Calculated properties

Q: What does r²SCAN give for Sr2CaAlGe2 (Ibam)?
A: The saturation magnetization is 0.053 T and the spin polarization at the Fermi level is 28 %.

Q: What does r2SCAN+U give for La5CoRe3O16 (P-1)?
A: The saturation magnetization is 0.036 T.
Experimentally, it has a saturation moment per atom of 0.052 μB (powder, in a saturating field, 2 K, SQUID magnetization at 5 T).

Q: What does r2SCAN+rVV10 give for VTeSe4 (C2/m)?
A: The saturation magnetization is 0.087 T and the spin polarization at the Fermi level is 54 %.

Q: What does r²SCAN give for TaFeNiIr (Pmmm)?
A: The saturation magnetization is 0.41 T and the spin polarization at the Fermi level is -69 %.